First-principles data

Task: estimate the PBEsol result for Cu₂PtZr [Cmcm, orthorhombic].
Answer: density of electronic states g(E) within roughly 0.2 eV on either side of the Fermi level 0.544 states/eV per atom, Hill shear modulus 34.12 GPa, VRH Young's modulus 95.46 GPa, Poisson's ratio ν_H in the Hill approximation 0.399, polycrystalline longitudinal elastic wave velocity v_l 4.226 km s⁻¹ and transverse acoustic velocity v_T in polycrystalline form 1.734 km s⁻¹

Q: What does PBEsol give for double perovskite MoFePb₂O₆?
A: The density of electronic states g(E) within roughly 0.2 eV on either side of the Fermi level is 0.193 states/eV per atom, the spin polarization near E_F is -99.29 % and the largest local spin magnetic moment μ_spin is 3.706 Bohr magnetons.

Task: estimate the r2SCAN result for the (101) surface of Sc3Ir2Zn [P4/mmm] (12.1 Å film).
Answer: density of electronic states g(E) within roughly 0.2 eV on either side of the Fermi level 0.568 states/eV per atom

Q: What does LDA give for the (11-20) surface of InAl2 [P-3m1] (4.5 Å film) (remark: doubtful)?
A: The density of electronic states g(E) within roughly 0.2 eV on either side of the Fermi level is 0.540 states/eV per atom.

Q: What does LDA give for rock-salt CdTe [Fm-3m] (-0.75% biaxial strain in the (110) plane)?
A: The density of electronic states g(E) within roughly 0.2 eV on either side of the Fermi level is 0.500 states/eV per atom and the avg. Fermi velocity v_F is 5.737 10⁵ m/s.

Task: estimate the PBEsol result for Co₃Ir₃Mo₂ [P-6m2, hexagonal].
Answer: density of electronic states g(E) within roughly 0.2 eV on either side of the Fermi level 0.756 states/eV per atom, spin polarization near E_F 8.82 % and largest local spin magnetic moment μ_spin 0.581 Bohr magnetons

Q: What does HSE06 give for a (100) slab of CuPd₂Hf [I4/mmm, tetragonal] (t_film = 3.9 Å) (remark: doubtful)?
A: The density of electronic states g(E) within roughly 0.2 eV on either side of the Fermi level is 0.717 states/eV per atom.

Task: estimate the HSE06 result for C11b Cr2Al [I4/mmm] (+2% uniaxial strain along [100], other dimensions held).
Answer: density of electronic states g(E) within roughly 0.2 eV on either side of the Fermi level 0.483 states/eV per atom and avg. Fermi velocity v_F 4.729 10⁵ m/s

Q: What does HSE06 give for GaEr [Cmcm, orthorhombic]?
A: The density of electronic states g(E) within roughly 0.2 eV on either side of the Fermi level is 0.451 states/eV per atom, the spin polarization near E_F is 36.75 % and the largest local spin magnetic moment μ_spin is 3.109 Bohr magnetons.
Experimentally, GaEr (Cmcm) has an ordered moment of 8.7 μB (for Er, 3 K, high-resolution neutron powder diffraction).

Task: estimate the WC result for scandium phosphide [P6₃/mmc, hexagonal].
Answer: density of electronic states g(E) within roughly 0.2 eV on either side of the Fermi level 0.169 states/eV per atom and avg. Fermi velocity v_F 4.815 10⁵ m/s

Task: estimate the MS-PBEl result for Ti2AlC MAX phase [P63/mmc].
Answer: density of electronic states g(E) within roughly 0.2 eV on either side of the Fermi level 0.330 states/eV per atom

Task: estimate the HSE06 result for Pd₂B [Pnnm, orthorhombic] (uniaxial [010] strain of -2.4%).
Answer: density of electronic states g(E) within roughly 0.2 eV on either side of the Fermi level 0.205 states/eV per atom

Q: What does SCAN give for NbCo2Cu [Fm-3m] (+1.5% biaxial strain in the (001) plane, other dimensions held)?
A: The density of electronic states g(E) within roughly 0.2 eV on either side of the Fermi level is 0.342 states/eV per atom, the avg. Fermi velocity v_F is 3.164 10⁵ m/s, the strain energy is 7.829 meV atom⁻¹ and the mean biaxial stress (tension positive) is 7.139 GPa.

Q: What does SG4 give for dinickel germanide [P-62m, hexagonal] (+2% (0001) biaxial strain, out-of-plane dimension fixed)?
A: The density of electronic states g(E) within roughly 0.2 eV on either side of the Fermi level is 0.426 states/eV per atom.

Task: estimate the PBEsol result for ZnAgMg [I4mm, tetragonal] (in the MgRhZn lattice).
Answer: density of electronic states g(E) within roughly 0.2 eV on either side of the Fermi level 0.244 states/eV per atom, avg. Fermi velocity v_F 11.06 10⁵ m/s, Drude plasma energy ħω_p averaged over directions 7.784 eV, Drude plasma frequency for light polarized in the basal plane 8.228 eV, Drude plasma energy ħω_p along the c axis 6.809 eV and product of resistivity and electron mean free path, averaged over directions 9.975 10⁻¹⁶ Ω m²

Task: estimate the HSE06 result for CaCrMnP2 [I-4m2] (+3% biaxial strain in the (100) plane).
Answer: density of electronic states g(E) within roughly 0.2 eV on either side of the Fermi level 0.329 states/eV per atom, spin polarization near E_F 22.32 %, largest local spin magnetic moment μ_spin 3.908 Bohr magnetons, strain energy 9.229 meV atom⁻¹ and mean biaxial stress (tension positive) 2.683 GPa